Calculated properties

With r2SCAN+rVV10, we obtain for GaAlS3 in Cmc21 an average on-site force constant of Ga of 205 N/m, an average on-site force constant of Al of 134 N/m and an average on-site force constant of S of 158 N/m.

With r2SCAN, we obtain for Zr4GaC2 in Cmcm an rms displacement u_rms of C along [100] at T = 298 K of 0.066 Å, an RMS atomic displacement (C, b axis, 298 K) of 0.069 Å and a 298 K rms displacement ⟨u_c²⟩^(1/2) of carbon atoms of 0.069 Å.

With r2SCAN+rVV10, we obtain for Zn3MnTe4 in P-43m a 1D u_rms(Zn) at 0 K of 0.051 Å, a 1D u_rms(Mn) at 0 K of 0.051 Å and a 1D u_rms(Te) at 0 K of 0.040 Å.

With r2SCAN, we obtain for the (100) face of Ba3HfO5 in Amm2 a specific surface energy of 0.53 J m⁻².

With r2SCAN+U, we obtain for MnZr2TaO8 in C2/m a 1D u_rms(Mn) at 298 K of 0.068 Å, a 1D u_rms(Zr) at 298 K of 0.070 Å, a 1D u_rms(Ta) at 298 K of 0.062 Å and a 1D u_rms(O) at 298 K of 0.080 Å.

With HSE06, we obtain for BiCuP2Se6 in P-31c a computed band gap of 1.69 eV. In experiments on it, the band gap is 1.2 eV (powder, 295 K, diffuse reflectance).

Calculations on Y5Fe2Cu in I4/mcm with r2SCAN yield a smallest iron–iron separation d_min of 2.24 Å, a minimum Y–Fe interatomic distance of 2.94 Å and a minimum Y–Cu interatomic distance of 3.10 Å.

With r2SCAN, we obtain for AgBF4 in Cmcm (remark: has imaginary modes) a most negative phonon frequency of -27 cm⁻¹, a highest phonon frequency ω_max of 1153 cm⁻¹ and a highest longitudinal-optic mode frequency at the Brillouin zone centre of 1153 cm⁻¹.

With r2SCAN+rVV10, we obtain for C8H16MnN6O8 in P21/c a magnetic moment of 0.13 μB per atom.

With r2SCAN, we obtain for Sr2ZnSn3 in Cm an ωp of 1.94 eV, a root-mean-square Fermi velocity of 4.04 ×10⁵ m/s, a ρ·λ of 57.8 ×10⁻¹⁶ Ω m², a lowest plasma frequency ωp of 1.41 eV, a max. plasma freq. of 2.21 eV and a product of resistivity and electron mean free path along the most favourable axis of 45.4 ×10⁻¹⁶ Ω m².

Calculations on the (230) face of Li2MgSnSe4 in Pmn21 with r2SCAN+rVV10 yield a specific surface energy of 0.41 J m⁻².

Calculations on La4Pd3PtBi4 in P-43m with r2SCAN (remark: doubtful: the gap is so narrow that the bands may be crossed or inverted) yield a computed band gap of 0.11 eV.

With PBEsol, we obtain for rutile HfO2 in P42/mnm (at 2.5 GPa) a lowest zone-center optical phonon frequency (negative if imaginary) of 92.44 cm⁻¹.

With r2SCAN, we obtain for CdHf2O5 in Cc a cell volume per atom of 13.1 Å³/atom.

With r2SCAN, we obtain for Pb3ZrTi2O9 in Cm a stiffness matrix element C46 of -5.3 GPa.

With r2SCAN+rVV10, we obtain for 1T-SnSe2 in P-3m1 an E above hull of 0.0 meV per atom, an atomisation energy per atom of 3.40 eV/atom, a density of 5.82 g cm⁻³ and a ΔEf with SOC of -0.439 eV/atom. In experiments on it, the cohesive energy is 3.03 eV per atom (heats of formation), the density is 6.01 g/cm³ (trigonal) and the formation enthalpy is -120 kJ/mol (298 K, thermochemical tables).

With r2SCAN+rVV10, we obtain for the (100) face of paramontroseite vanadium dioxide in Pnma (18.5 Å film) (remark: doubtful: it includes the strain energy of another functional's geometry) a specific surface energy of 0.72 J m⁻².

Calculations on a silver-on-cesium antisite defect (AgCs) in CsAgO in I4/mmm (in the growth that favours it most) with r2SCAN+rVV10 with HSE06 band edges (remark: further charges may be stable) yield a defect formation energy at the valence band maximum (q = 0) of 1.47 eV, a defect formation energy at the valence band maximum (q = -1) of 4.30 eV and a defect formation energy at the valence band maximum (q = -2) of 7.07 eV.

Calculations on antifluorite magnesium silicide (on the r2SCAN structure) with r2SCAN with independent particles and r2SCAN's gap, where absorption reaches 1 per μm (remark: by direct transitions alone, 2.04 eV above the indirect gap) yield a computed optical band gap of 2.48 eV. Experiment gives it a band gap of 0.71 eV (polycrystal).

Calculations on Cs8Ta7ReSi8S40 in P1 with HSEsol (remark: the magnetic order is undecided) yield a maximum local magnetic moment of 0.97 Bohr magnetons and a saturation magnetization of 0.01 T.

Calculations on calcite lutetium borate with r2SCAN yield a F_vib(50 K) of 93 meV per atom, a F_vib(100 K) of 92 meV per atom, a F_vib(200 K) of 83 meV per atom, a F_vib(298 K) of 68 meV per atom, a F_vib(600 K) of -9 meV per atom and a F_vib(1000 K) of -162 meV per atom.

Calculations on the (111) face of L12 yttrium trialuminide with r2SCAN yield a specific surface energy of 1.28 J m⁻².

With r2SCAN, we obtain for RaHg4F12 in Im-3m a Vzz(Ra) of 0.00 ×10²¹ V/m², a Vzz(F) of 18.7 ×10²¹ V/m² and a quadrupole asymmetry parameter for fluorine of 0.13.

Calculations on Na2B2O4(OH)4·6H2O in P-1 with r2SCAN and r2SCAN+rVV10 yield a high-frequency dielectric constant of 2.23, an ionic contribution to the dielectric constant of 2.81, a refractive index n of 1.49, a birefringence Δn of 0.082, a sub-gap reflectivity R of 0.039 and an electronic polarizability of 19.3 Å³ per formula unit.